## Rb2NaFeF6 (Fm-3m, 40 atoms per cell, 293 K, diffraction)
Experimental results
unit cell volume: 605.9 Å³

## CdH5C4N3O6 (P21/c, 76 atoms per cell, 298 K, diffraction)
Experimental results
unit cell volume: 796 Å³

## YRhAl (orthorhombic TiNiSi-type, Pnma, Z = 4, Pnma setting, powder XRD)
Experimental results
unit cell volume: 227.1 Å³

## Na3Sc2B3O9 (R-3c, hexagonal axes, Z = 6, 293 K, diffraction)
Experimental results
unit cell volume: 1278 Å³

## LiFe6Ge5 (rhombohedral, R-3m, Z = 6, hexagonal axes)
Experimental results
unit cell volume: 963.1 Å³

## Fe3P2O8 (P21/c, Z = 2, 10 K, diffraction)
Experimental results
unit cell volume: 298.4 Å³

## C5H5O2 (P21/c, 48 atoms per cell, 293 K, diffraction)
Experimental results
unit cell volume: 495.1 Å³

## Na3Sr3GaAs4 (P63mc, 22 atoms per cell, diffraction)
Experimental results
unit cell volume: 601.4 Å³

## GdIO (P4/nmm, Z = 2)
Experimental results
unit cell volume: 144.7 Å³

## Ta2Ni (I4/mcm, 12 atoms per cell, diffraction)
Experimental results
unit cell volume: 186.6 Å³

## Ca (hcp, P63/mmc, 2 atoms per cell, above 450 C)
Experimental results
unit cell volume: 89.44 Å³

## BeCu (Pm-3m, Z = 1, diffraction)
Experimental results
unit cell volume: 19.64 Å³

## MoS2 (R3m, hexagonal axes, 9 atoms per cell)
Experimental results
unit cell volume: 160 Å³

## CeNiGe2 (orthorhombic CeNiSi2-type, Cmcm, Z = 4, 300 K, powder x-ray diffraction)
Experimental results
unit cell volume: 301.4 Å³

## Dy (hcp, P63/mmc, 2 atoms per cell, 293 K)
Experimental results
unit cell volume: 62.99 Å³

## C3H7ON2 (C2/c, Z = 8, 297 K, diffraction)
Experimental results
unit cell volume: 857.4 Å³

## Pr3Sn13Rh4 (Pm-3n, Z = 2, diffraction)
Experimental results
unit cell volume: 912.1 Å³

## CeNi9Si4 (tetragonal ordered variant of NaZn13 type, I4/mcm, 56 atoms per cell, x-ray diffraction)
Experimental results
unit cell volume: 702.8 Å³

## BaH8O5 (Pnma, 56 atoms per cell, diffraction)
Experimental results
unit cell volume: 519.7 Å³

## HfVGe (I4/mmm, Z = 4, powder X-ray diffraction)
Experimental results
unit cell volume: 199.1 Å³

## Na2TiGeO5 (P4/nmm, Z = 2, diffraction)
Experimental results
unit cell volume: 228.8 Å³

## MnPH7CNO5 (P1, 32 atoms per cell, 294 K, diffraction)
Experimental results
unit cell volume: 271.3 Å³

## Cs3ScCl6 (Fm-3m, 40 atoms per cell, 293 K, diffraction)
Experimental results
unit cell volume: 1378 Å³

## KLuW2O8 (C2/c, Z = 4, 293 K, diffraction)
Experimental results
unit cell volume: 616.7 Å³

## Sr3Ta6Si4O26 (P-62m, Z = 1, diffraction)
Experimental results
unit cell volume: 525.1 Å³

## Lu (hcp, P63/mmc, 2 atoms per cell, 293 K)
Experimental results
unit cell volume: 59.63 Å³

## NaAsH4O5 (P21/m, 22 atoms per cell, diffraction)
Experimental results
unit cell volume: 234.5 Å³

## KClO4 (cubic, F-43m, Z = 4, high-temperature phase, above 299.5 C)
Experimental results
unit cell volume: 416.8 Å³

## Li15Ge4 (Cu15Si4 type (D8_6), I-43d, 76 atoms per cell, X-ray diffraction)
Experimental results
unit cell volume: 1253 Å³

## C2SeN2 (Pbca, 40 atoms per cell, diffraction)
Experimental results
unit cell volume: 815.3 Å³

## K3ScSi2O7 (P63/mmc, 26 atoms per cell, diffraction)
Experimental results
unit cell volume: 371.4 Å³

## RhAl (CsCl type, Pm-3m, Z = 1)
Experimental results
unit cell volume: 26.46 Å³